L12 ZrPt3 (Pm-3m), electrons
functional: r2SCAN+SOC
remark: The undoped crystal's own electrons and holes change the coefficient by 10 μV/K or more up to 10²¹ per cm³ at 300 K, up to 10²¹ at 600 K and up to 10²¹ at 900 K, and the second set's often at heavier doping and lower temperature too. Those values hang on the overlap, and on giving electrons and holes the same relaxation time. HSE06 gives these bands no gap
highest power factor over relaxation time (300 K): 4.5 ×10¹⁰ W/(m K² s)
highest power factor over relaxation time (600 K): 12 ×10¹⁰ W/(m K² s)
highest power factor over relaxation time (900 K): 19 ×10¹⁰ W/(m K² s)

monoclinic Ba1 Br6 Pb1 Rb2 (No. 14)
functional: r2SCAN+rVV10
mean Bader charge (Rb): 0.85 e
mean Bader charge (Ba): 1.55 e
mean Bader charge (Pb): 1.22 e
mean Bader charge (Br): -0.75 e

Rb2CdP2Se6 (P21/c)
functional: r2SCAN+rVV10
bulk over shear modulus: 2.10
longitudinal sound speed: 2.81 km/s
transverse sound speed: 1.52 km/s
mean sound speed: 1.69 km/s
Debye temperature: 164 K
minimum lattice thermal conductivity: 0.34 W/(m K)

cubic In1 Pd7 (No. 225)
functional: DFT-r2SCAN
volume: 15.4 Å³/atom

triclinic C22H22CoN4O6 (No. 2)
functional: r2SCAN+rVV10
magnetisation: 0.065 T

orthorhombic Hf3 Mn2 Si3 (No. 63)
functional: DFT-r2SCAN
energy of formation: -0.71 eV/atom

rhombohedral Br3 In1 Mg1 (No. 148)
functional: r2SCAN+rVV10
net moment: 0.00 μB/atom

rhombohedral Ga3 Rh4 Zr1 (No. 166), -2% biaxial strain in the (0001) plane
functional: DFT-PBEsol
volume: 14.1 Å³/atom

monoclinic Ge1 Pt1 V1 (No. 11)
functional: BEEF-vdW
energy of formation: -0.36 eV/atom

tetragonal Al2 Cu1 W1 (No. 139)
functional: DFT-PBEsol
lowest optical phonon at the zone centre (negative if imaginary): 87.18 cm⁻¹

orthorhombic Pt3 Sr2 Zn5 (No. 72)
functional: DFT-r2SCAN
permittivity at 633 nm (ε1): -9.1
permittivity at 633 nm (ε2): 16

RbLiCdTe2 (I-4m2)
functional: r2SCAN+rVV10
volume: 31.7 Å³/atom

rhombohedral Al1 In5 Sb6 (No. 146)
functional: SevenNet-0 (machine-learned potential)
volume: 35.5 Å³/atom

tetragonal Ca2 Ga3 Ir4 Sn1 (No. 115)
functional: DFT-r2SCAN
bulk modulus: 127 GPa

tetragonal Ag1 Al2 Cu1 Se4 (No. 121)
functional: DFT-PBEsol
hole mass (harmonic mean over directions): 0.252 m_e
shear modulus (Hill average): 22.17 GPa
Young's modulus (Hill average): 60.00 GPa
elastic constant C11: 86.66 GPa
elastic constant C12: 60.66 GPa

rhombohedral Hf2 Ru3 Sb2 (No. 160)
functional: DFT-r2SCAN
energy above hull: 0.0 meV/atom
cohesive energy: 5.92 eV/atom
density: 11.85 g/cm³
formation energy with spin-orbit coupling: -0.669 eV/atom

white tin (Sn), -1% biaxial strain in the (110) plane
functional: DFT-PBEsol
lowest optical phonon at the zone centre (negative if imaginary): 43.80 cm⁻¹
electron-phonon coupling constant λ: 0.722
electrons' mean free path at 300 K: 9.734 nm
experiment: unstrained Sn (I41/amd): electron–phonon coupling constant 0.6 (by McMillan's formula, inverted McMillan formula from Tc and the Debye temperature)

AlInN2 (P-4m2), +2% uniaxial strain along [100]
functional: SOGGA11
remark: doubtful
static permittivity: 11.0

minyulite (KAl2(PO4)2(OH)·4H2O)
functional: r2SCAN+rVV10
rms displacement at 298 K (H, a): 0.169 Å
rms displacement at 298 K (H, b): 0.183 Å
rms displacement at 298 K (H, c): 0.153 Å
rms displacement at 298 K (P, a): 0.069 Å
rms displacement at 298 K (P, b): 0.072 Å
rms displacement at 298 K (P, c): 0.069 Å

tetragonal Au1 Ti3 (No. 123), on the lattice of Ti3Cu
functional: DFT-PBEsol
density of states within about 0.2 eV of the Fermi level: 0.868 states/eV per atom
mean Fermi velocity: 2.248 10⁵ m/s

Ti2AlN(0001) (P6_3/mmc) on Ba3SnO(111) (Pm-3m)
functional: r2SCAN+rVV10
work of separation: 2.42 J/m²
shortest distance across: 2.09 Å
contact potential: 2.28 eV

C14H12N2O4S (P21)
functional: r2SCAN+rVV10
mean electron mass: 8.50 m_e

hexagonal Al3 Hf2 Zn1 (No. 194)
functional: DFT-r2SCAN
mean Bader basin volume (Hf): 17.2 Å³
mean Bader basin volume (Zn): 19.1 Å³
mean Bader basin volume (Al): 15.8 Å³

rhombohedral In1 S2 Tl1 (No. 166)
functional: HSE06+SOC
undoped conductivity over relaxation time (600 K): 9e-05 ×10¹⁸ per Ω m s
undoped conductivity over relaxation time (900 K): 0.0077 ×10¹⁸ per Ω m s

orthorhombic Cd1 Hg2 Mg1 Se4 (No. 25)
functional: GLLB-SC
mean electron mass: 0.07 m_e

tetragonal Pt2 Sc1 Zn1 (No. 139)
functional: DFT-r2SCAN
shear modulus: 71.7 GPa
Young's modulus: 189 GPa
Poisson ratio: 0.32
density: 13.3 g/cm³
hydrostatic bulk modulus: 174 GPa
universal anisotropy index: 0.73

KI(100) (Fm-3m)/ScTaO4(010) (P2/c)
functional: r2SCAN+rVV10 with HSE06 band edges
valence offset (film less substrate): 1.46 eV
conduction offset (film less substrate): 0.381 eV

monoclinic As1 Bi1 La4 Te2 (No. 10)
functional: r2SCAN+rVV10
elastic constant (C44): 51.5 GPa
elastic constant (C55): 50.2 GPa
elastic constant (C66): 35.3 GPa
elastic constant (C15): -22.3 GPa
elastic constant (C25): 22.3 GPa
elastic constant (C35): -0.7 GPa

rhombohedral Co3 Mo1 Si4 (No. 146), +3% biaxial strain in the (10-10) plane
functional: GFN1-xTB (tight binding)
energy relative to the unstrained cell: 2.698 meV/atom
mean in-plane stress, positive in tension: 1.327 GPa

orthorhombic Ba1 Pt1 S2 (No. 63), holes
functional: r2SCAN+SOC
remark: The undoped crystal's own electrons and holes change the coefficient by 10 μV/K or more up to 10¹⁹ per cm³ at 300 K, up to 10²⁰ at 600 K and up to 10²⁰ at 900 K, and the second set's often at heavier doping and lower temperature too. Those values, of which some even have their sign reversed, hang on the gap, and on giving electrons and holes the same relaxation time. r2SCAN usually makes a gap too narrow. HSE06 gives these bands a gap of 0.92 eV
highest power factor over relaxation time (300 K): 23 ×10¹⁰ W/(m K² s)
highest power factor over relaxation time (600 K): 40 ×10¹⁰ W/(m K² s)
highest power factor over relaxation time (900 K): 43 ×10¹⁰ W/(m K² s)

tetragonal Fe5 Pt1 (No. 123)
functional: DFT-r2SCAN
resistivity times mean free path along worst axis: 12.9 ×10⁻¹⁶ Ω m²
spin polarisation of current: 71 %

Cu6Zn8Ga (R-3)
functional: DFT-r2SCAN
width of hyperbolic range: 0.00 eV
mean interband ε2 from 800 to 2500 nm: 20